Simulation summary

Compound; Symmetry; Case; observed; Method; Result
B1 Ca1 H1 O3; P2_1; -; -; r²SCAN; formation energy -2.57 eV per atom
Ag1 F6 K2 Tl1; R3; -; -; r²SCAN; volume 18.3 Å³ per atom
L10 TiAl; -; superlattice period 1 + 1; -; r²SCAN; volume 16.1 Å³ per atom
Pt1 Sn3 Ti2 Zr3; P6_3/mcm; -; -; r²SCAN; "largest atomic moment 0.76 μB; magnetisation 0.13 T; size of the spin polarisation at Fermi level 11 %; lead of parallel spins over the best other order 4.7 meV per magnetic atom"
Ba3 Cu2 Rb2 S10 Sb2; C2/m; -; -; HSE06; calculated least direct gap 2.37 eV
Li3SbS3; Pna21; -; -; r²SCAN; net magnetic moment 0.00 μB per atom
Li2MgZrO4; I-4m2; -; -; r²SCAN; "density 4.05 g/cm³; energy above competing phases 15 meV/atom; cohesive energy 5.69 eV/atom"
Ru2 Ta1 Ti1; Fm-3m; -; -; linear response in PBEsol; electron-phonon coupling λ 0.83
WMo; Cmmm; (010) surface, 18.0 Å film; -; optB88-vdW; work function 4.51 eV
Cl6 Hg4 Ta1; C2/m; spin-unpolarized; -; r2SCAN+rVV10; "density 6.87 g/cm³; cohesive energy 2.80 eV/atom; states at Fermi level 0.065 per eV per atom"
Al1 In3 N10 Sc6; Pm; -; -; PBEsol; "hole mass (harmonic mean over directions) 0.566 m_e; energy of mixing from Sc3In2N5 and Sc3Al2N5 in the R-3m structure 23.28 meV/atom"
C1 N2 Nb2 Ta1; P3m1; -; -; PBEsol; resistivity at 300 K 19.0 μΩ cm
Au1 Lu1 Pd2; I4/mmm; -; -; r²SCAN; net magnetic moment 0.00 μB per atom
chalcopyrite CuInTe2; -; 6 GPa; CuInTe2 (I-42d) at ambient pressure: volume = 29.33 Å³/atom (diffraction); PBEsol; volume 27.0 Å³ per atom
Ca2 N3 Na1 Si1; C2/m; -; -; r²SCAN; static dielectric constant 15.8
Hg1 Se2 Zn1; P3m1; -; -; PBE+D3(BJ); lowest optical phonon at the zone centre (negative if imaginary) 26.92 cm⁻¹